{"compound": "8H-ZnS", "system": "at 3 GPa", "observed": "ZnS (F-43m) at ambient pressure: thermal conductivity = 18.6 W/(m K) (polycrystal, 99.99% dense, 300 K, steady-state longitudinal heat flow); ZnS (phase not stated) at ambient pressure: thermal conductivity = 27 W/(m K) (polycrystal, CVD, multispectral grade); ZnS (wurtzite, P63mc) at ambient pressure: thermal conductivity = 27 W/(m K) (in the basal plane)", "method": "r2SCAN", "softest optical mode frequency at q = 0 (negative if unstable) [cm-1]": 33.31, "Tr(κ_L)/3 at 300 K [W m-1 K-1]": 30.62, "lattice thermal conductivity perpendicular to the c axis at 300 K [W m-1 K-1]": 32.19, "κ_ph ∥ c at 300 K [W m-1 K-1]": 27.49, "κ_l,avg (300 K, no isotope scattering) [W m-1 K-1]": 34.83}
{"compound": "chalcopyrite CdSnAs2", "method": "HSE06", "volume per atom [Å³ per atom]": 28}
{"compound": "Co1 Ge3 La2", "space_group": "No. 191", "method": "r2SCAN", "shear modulus μ [GPa]": 59.7, "Young's modulus (Y) [GPa]": 144, "Poisson ratio": 0.21, "ρ_calc [g/cm3]": 6.86, "modulus of hydrostatic compression [GPa]": 81.3, "A_U": 0.11}
{"compound": "NaSmGeO4", "space_group": "Pnma", "method": "r2SCAN", "phonon contribution to the Helmholtz free energy (T = 50 K) [meV/atom]": 62, "phonon contribution to the Helmholtz free energy (T = 100 K) [meV/atom]": 61, "phonon contribution to the Helmholtz free energy (T = 200 K) [meV/atom]": 50, "phonon contribution to the Helmholtz free energy (T = 298 K) [meV/atom]": 31, "phonon contribution to the Helmholtz free energy (T = 600 K) [meV/atom]": -63, "phonon contribution to the Helmholtz free energy (T = 1000 K) [meV/atom]": -243}